We ran r2SCAN on TaCuS3 (P21/m) and found that its net magnetic moment μ is 0.0 μ_B/atom.
We ran PBE0 on ThBeF6 (I-4) and found that its calculated E_g^dir is 9.91 eV and its calculated density is 4.74 g/cm³.
When La2Cu2O5 (C2/c) is calculated with r2SCAN+rVV10, the calculated E_g^dir is 0.95 eV.
We ran r2SCAN on ordered Na0.8Li0.2F (R-3m) and found that its mean atomic volume is 11 Å^3/atom.
We ran PET-OMat-S (machine-learned potential) on HfZr2CN2 (P-3m1) and found that its lowest zone-center optical phonon frequency (negative if imaginary) is 101.2 cm-1.
When LaO(IO3) (P21/c) is calculated with r2SCAN+rVV10, the mean atomic volume is 15 Å^3/atom.
When SnGeO3 (R-3) is calculated with r2SCAN+rVV10, the m*_DOS,e is 3.61 mₑ, the minimum directional electron effective mass is 0.69 mₑ, the largest principal value of the conduction-band effective mass tensor is 3.89 mₑ, the vertical energy gap from the conduction band edge to the next band up is 1.52 eV, the DOS effective mass m_d* for holes is 0.53 mₑ and the hole effective mass in the lightest direction is 0.38 mₑ.
When Hg2SeS (P-4m2) is calculated with scattering in proportion to the density of states in r2SCAN with spin-orbit coupling, the thermopower of the undoped material at room temperature with DOS-proportional scattering is -76 μV/K and the thermopower at p = 10²⁰ cm⁻³ and T = 300 K with a scattering rate proportional to the density of states is -67 μV/K.
We ran PET-MAD-S 1.6 (machine-learned potential) on Ge2SiC (P-4m2) (-1% uniaxial strain along [001]) and found that its mean atomic volume is 16 Å^3/atom.
We ran PBEsol on Y2C (R-3m) (+4.5% (0001) biaxial strain, out-of-plane dimension fixed) and found that its density of states within about 0.2 eV of the Fermi energy is 1.067 states/eV per atom, its average Fermi velocity is 1.921 10⁵ m/s, its polarization-averaged intraband plasma energy is 2.199 eV, its ω_p (basal plane) is 2.509 eV, its bare c-axis plasma frequency ω_p,c is 1.384 eV and its direction-averaged ρλ is 18.92 10⁻¹⁶ Ω m².
We ran LDA on MoPt2 (Immm) and found that its density of states within about 0.2 eV of the Fermi energy is 0.582 states/eV per atom and its average Fermi velocity is 5.574 10⁵ m/s.
When Li2GeO3 (Cc) is calculated with r2SCAN, the E_f is -2.1 eV per atom.
When Pb2ScNbO6 (Amm2) is calculated with PBEsol, the calculated density is 7.884 g/cm³, the average nearest-neighbor distance is 2.033 Å, the unit-cell edge length a is 8.031 Å, the b-axis length is 5.782 Å, the lattice constant c is 5.880 Å and the ⟨d_NN⟩ (Sc site, 6-fold coordination) is 2.088 Å.
When BeMnSiO4 (Pc) (double counting: following, kelvin: 600) is calculated with PBEsol+DMFT at 600 K, paramagnetic, the E_g (DMFT, paramagnetic) is 5.5 eV, the largest long-lived local moment along one axis in paramagnetic DMFT is 4.9 μB and the maximum instantaneous local moment along a single axis (DMFT) is 4.88 μB.
When LaZn2 (P6/mmm) is calculated with PBE, the shear modulus of elasticity is 22 GPa and the elastic modulus (E) is 58 GPa.
We ran PBEsol on Al3Cu (P4/mmm) and found that its resistivity ρ at 300 K is 4 uOhm cm.
When Th2PbO4F2 (P-3m1) is calculated with r2SCAN, the E_f is -3.6 eV per atom.
When KAsF6 (P312) is calculated with r2SCAN, the optical dielectric constant is 1.79.
Measurements on IrGe (Pnma) find a volume of 15.37 Å³/atom (diffraction). When IrGe (Pnma) (no spin) is calculated with r2SCAN, the mean atomic volume is 16 Å^3/atom.
When PdIrLu2 (P4/mmm) is calculated with r2SCAN (remark: the magnetic order is undecided), the net magnetic moment μ is 0.0 μ_B/atom.
When LiCuS (Fddd) is calculated with r2SCAN, the net magnetic moment μ is 0.0 μ_B/atom.
We ran PBEsol+SOC on AlB2-type ZrB2 (P6/mmm) (at 5 GPa) and found that its calculated E_g is 0.0 eV.
When T2-Al2MgC2 (P-3m1) is calculated with r2SCAN, the calculated density is 2.98 g/cm³ and the cohesive energy E_c is 5.01 eV per atom.
In the lab, AlO(OH) (diaspore, Pnma) shows a density of 3.39 g/cm³ (natural, about 1.6% SiO2 and 1.4% Fe2O3). We ran r2SCAN on AlO(OH) (Cmc21) and found that its calculated density is 3.11 g/cm³, its energy above the lowest-energy combination of other phases is 6 meV atom⁻¹ and its cohesive energy E_c is 5.39 eV per atom.
We ran PBE on RuNaCs2O4 (P-1) and found that its calculated density is 4.52 g/cm³, its energy above the lowest-energy combination of other phases is 19 meV atom⁻¹ and its cohesive energy E_c is 3.99 eV per atom.
We ran r2SCAN+rVV10 on Hg2PCl2 (C2/m) and found that its mean atomic volume is 24 Å^3/atom.
Experimentally, TiNiSn (F-43m) has a density of 7.14 g/cm³ (AgAsMg type, powder, X-ray density). When half-Heusler TiNiSn (F-43m) is calculated with r2SCAN, the calculated density is 7.27 g/cm³, the energy above the lowest-energy combination of other phases is -144 meV atom⁻¹ and the cohesive energy E_c is 4.78 eV per atom.
When CaMgAl4 (P63mc) is calculated with r2SCAN, the mean atomic volume is 20 Å^3/atom.
When BaAg2 (P6/mmm) is calculated with PBEsol with the coupling to phonons, the linear specific heat coefficient is 3.00 mJ/(mol K²).
When WInSr2O6 (P21/c) is calculated with r2SCAN+U, the E_f is -2.6 eV per atom.
When Sr2Pd2Sn (Fdd2) is calculated with r2SCAN, the calculated density is 6.49 g/cm³, the cohesive energy E_c is 3.80 eV per atom and the D(E_F) is 0.09 per eV per atom.
When a 2D slab of ordered CuS0.5Te0.5 (P4mm) (3-layer-thick film) is calculated with PBE+D3(BJ), the energy of cleavage is 0.9 J/m².